formula  space group  system  method  remark  result  observed
PtSe2  -  ultrathin sheet, bilayer, 180° twist, Se above subsurface Se  DFT-LDA  -  binding energy of the two layers 0.275 J/m²  -
In5GaTeSe5  -  sheet  GGA-PBEsol  -  formation energy -0.44 eV per atom  -
1T-SnS2  -  under 1.5 GPa pressure  HSE06@PBE  -  calculated smallest direct gap 2.446 eV  SnS2 (P-3m1) at ambient pressure: smallest direct gap 2.88 eV (optical measurement)
MoSBr  #216  -  HSE06 hybrid DFT  -  calculated least direct gap 1.84 eV  -
AlBN2  #8  (001) biaxial strain, ε = +1%  rev-vdW-DF2  -  lattice constant a 5.731 Å; lattice constant b 2.750 Å; lattice constant c 4.839 Å; density 2.953 g/cm³; mean distance to the nearest neighbour 1.597 Å; shortest distance from Al to its first shell of neighbours 1.859 Å  -
LaGaGe7  #38  -  r2SCAN meta-GGA  -  formation energy -0.17 eV per atom  -
RaSi  #63  -  GGA-PBEsol  -  resistivity at 300 K 48.7 μΩ cm  -
CaCN2  R-3m  +0.8% biaxial strain in the (0001) plane  GGA-PBEsol  -  mean electron effective mass 0.61 electron masses  -
Ti3Al  P63/mmc  on the lattice of Ti3Sn  LDA (VWN)  -  calculated band gap 0.00 eV  unstrained Ti3Al (P63/mmc): band gap 0 eV (metallic, no gap)
K3Cr4S8  #160  -  r2SCAN meta-GGA  the magnetic order is undecided  net magnetic moment 0.73 μB per atom  -
β-AgI  P63mc  -  GGA-PBEsol  -  lowest optical phonon at the zone centre (negative if imaginary) 19.27 cm⁻¹  -
CoNi3Pd4  #123  -  r2SCAN meta-GGA  -  density 10.60 g/cm³; cohesive energy 4.34 eV/atom  -